According to rSCAN, tetragonal V2MoAl [P42/mmc] has a density of states within about 0.2 eV of the Fermi level of 1.382 states/eV per atom. According to r2SCAN, ZrNiGe2 [P4/nmm] has a density of states within about 0.2 eV of the Fermi level of 0.591 states/eV per atom. According to WC, hexagonal Co4PdCu [P-6] has a density of states within about 0.2 eV of the Fermi level of 0.920 states/eV per atom, a spin polarisation near the Fermi level of -68.84 % and a largest spin moment on one atom of 1.766 μB. According to mBEEF, tetragonal VTa8 [I4/mmm] (lattice parameters set to VMo8 values) has a density of states within about 0.2 eV of the Fermi level of 1.190 states/eV per atom. At the mBEEF level, tetragonal Ca4La4IrRu [I4/mmm] shows a density of states within about 0.2 eV of the Fermi level of 0.804 states/eV per atom. At the BEEF-vdW level, Ga [R-3m] shows a density of states within about 0.2 eV of the Fermi level of 0.460 states/eV per atom. According to PBEsol, CoSn2 [Fm-3m] (+1% biaxial strain in the (001) plane) has a density of states within about 0.2 eV of the Fermi level of 0.577 states/eV per atom, a mean Fermi velocity of 5.611 10⁵ m/s, an energy relative to the unstrained cell of 2.340 meV/atom and a mean in-plane stress, positive in tension of 1.938 GPa. At the r2SCAN level, hexagonal TaPdSi [P-62m] shows a density of states within about 0.2 eV of the Fermi level of 0.765 states/eV per atom. At the HSE06 level, tetragonal Mg4RuCu3 [P4/mmm] shows a density of states within about 0.2 eV of the Fermi level of 0.303 states/eV per atom. According to r2SCAN+SOC, rhombohedral Mg2RhAl3 [R-3m] (pressure: 10 GPa) has a density of states within about 0.2 eV of the Fermi level of 0.274 states/eV per atom. At the HSE06 level, TaPt8 [I4/mmm] shows a density of states within about 0.2 eV of the Fermi level of 0.652 states/eV per atom. According to r2SCAN, PtCuAl [Imm2] has a density of states within about 0.2 eV of the Fermi level of 0.272 states/eV per atom, a mean Fermi velocity of 9.768 10⁵ m/s, a Drude plasma energy (mean over directions) of 7.309 eV and a resistivity times mean free path, ρλ (mean over directions) of 9.406 10⁻¹⁶ Ω m². At the PBEsol level, hexagonal MoNi5 [P-62m] shows a density of states within about 0.2 eV of the Fermi level of 1.150 states/eV per atom. According to r2SCAN, CaIrGaSn [Cmc21] (at 2 GPa) has a density of states within about 0.2 eV of the Fermi level of 0.448 states/eV per atom. According to HSE06, tetragonal TaNbPt [P4/nmm] has a density of states within about 0.2 eV of the Fermi level of 0.579 states/eV per atom. According to r2SCAN+SOC, D03 Fe3Ga has a density of states within about 0.2 eV of the Fermi level of 0.905 states/eV per atom, a largest spin moment on one atom of 2.678 μB and a largest orbital moment on one atom, in size of 0.075 μB. Measurements on Fe3Ga (Fm-3m) find an ordered moment of 1.7 μB (for Fe). At the r2SCAN+SOC level, rhombohedral Mo3Ru3Ga2 [R3m] (remark: doubtful: the average over energy may be far from the value at the Fermi level itself, and can even change the other way) shows a density of states within about 0.2 eV of the Fermi level of 0.338 states/eV per atom. At the PBEsol level, tetragonal ZrNb4Mn5 [P4/mmm] shows a density of states within about 0.2 eV of the Fermi level of 0.598 states/eV per atom, a shear modulus (Hill average) of 86.10 GPa, a Young's modulus (Hill average) of 228.6 GPa, an elastic constant C11 of 425.8 GPa, an elastic constant C12 of 122.5 GPa and an elastic constant C13 of 119.6 GPa. At the revTPSS level, rhombohedral ordered LuAs0.5Sb0.5 [R-3m] (lattice parameters set to Y2AsSb values) shows a density of states within about 0.2 eV of the Fermi level of 0.142 states/eV per atom. At the PBEsol level, AgF2 [Immm] (+4.5% biaxial strain in the (010) plane) shows a density of states within about 0.2 eV of the Fermi level of 0.738 states/eV per atom and a mean Fermi velocity of 1.882 10⁵ m/s. According to LAK, cubic NbFe2 [Fd-3m] (ferromagnetic (001) sheets with alternating magnetization) has a density of states within about 0.2 eV of the Fermi level of 0.660 states/eV per atom and a largest spin moment on one atom of 2.080 μB. At the HSE06 level, rhombohedral Y2Rh3Al [R-3m] shows a density of states within about 0.2 eV of the Fermi level of 0.336 states/eV per atom. At the r2SCAN level, hexagonal Au3Cu [P63/mmc] shows a density of states within about 0.2 eV of the Fermi level of 0.300 states/eV per atom. At the PBEsol level, MgIrZn2O6 [R3] (at 15 GPa) shows a density of states within about 0.2 eV of the Fermi level of 0.574 states/eV per atom. According to HSE06, the (110) surface of W5Ir4Ni [P4/mmm] (5.8 Å film) has a density of states within about 0.2 eV of the Fermi level of 0.625 states/eV per atom. At the HSE06 level, the (100) surface of tetragonal YZrAs [I4/mmm] (8.1-Å-thick slab) shows a density of states within about 0.2 eV of the Fermi level of 0.680 states/eV per atom. At the vdW-DF3-opt1 level, hexagonal Sn2Se [P63/mmc] shows a density of states within about 0.2 eV of the Fermi level of 0.425 states/eV per atom. According to LDA, trigonal AuGaSSe [P3m1] has a density of states within about 0.2 eV of the Fermi level of 0.712 states/eV per atom and a mean Fermi velocity of 3.939 10⁵ m/s. At the r2SCAN level, orthorhombic MnFe3Pd3Ni [Pmm2] (under biaxial strain of +2.4% in the (001) plane, other dimensions fixed) (remark: doubtful: the average over energy may be far from the value at the Fermi level itself, and can even change the other way) shows a density of states within about 0.2 eV of the Fermi level of 0.619 states/eV per atom. At the HSE06 level, tetragonal Mg3PtCu2 [P4/mmm] shows a density of states within about 0.2 eV of the Fermi level of 0.277 states/eV per atom. According to LDA, orthorhombic Ca2AgAu [Amm2] has a density of states within about 0.2 eV of the Fermi level of 0.584 states/eV per atom and a mean Fermi velocity of 5.090 10⁵ m/s. According to HSE06, tetragonal CaRu2GeAs [I4mm] has a density of states within about 0.2 eV of the Fermi level of 0.376 states/eV per atom, a shear modulus (Hill average) of 69.20 GPa, a Young's modulus (Hill average) of 173.7 GPa, an elastic constant C11 of 251.0 GPa, an elastic constant C12 of 74.46 GPa and an elastic constant C13 of 67.17 GPa.